Calculated properties

According to r2SCAN, NbP3 [Pnma, no. 62] has an average volume per atom of 17.7 Å^3/atom. At the r2SCAN level, Cu4CaAs2 [R-3m, no. 166] shows an average volume per atom of 15.8 Å^3/atom. At the r2SCAN level, Tl3AsO4 [P-43m] shows an average volume per atom of 21.0 Å^3/atom. According to LDA, sinoite (Si2N2O) (at p = 3 GPa) has an average volume per atom of 11.5 Å^3/atom. As measured, Si2N2O (Cmc21) at ambient pressure has a volume of 11.82 Å³/atom (diffraction).